GGA-PBEsol run on GaLiO2 (space group I-42d) finished: softest optical mode frequency at q = 0 (negative if unstable) = 204.3 cm⁻¹, average lattice thermal conductivity at 300 K = 22.71 W m⁻¹ K⁻¹, κ_ph(300 K) perpendicular to the c axis = 19.27 W m⁻¹ K⁻¹, c-axis lattice thermal conductivity at 300 K = 29.59 W m⁻¹ K⁻¹, isotopically pure lattice thermal conductivity κ_pure at 300 K, averaged over x, y and z = 23.31 W m⁻¹ K⁻¹; vs measured: GaLiO2 (Pna21): thermal conductivity 17 W/(m K) (single crystal, 295 K, 3-omega)
PET-MAD-S 1.6 (machine-learned potential) run on Cu5Si (space group P-62m), -3% uniaxial strain along [11-20] finished: softest optical mode frequency at q = 0 (negative if unstable) = 124.8 cm⁻¹
r²SCAN run on Ag2MgGeS4 (space group I-42m) finished: softest optical mode frequency at q = 0 (negative if unstable) = 49.65 cm⁻¹, average ε_∞ = 5.771, direction-averaged n(0) = 2.402
GGA-PBEsol run on Pt5MnSb (space group P4/mmm) finished: softest optical mode frequency at q = 0 (negative if unstable) = 75.36 cm⁻¹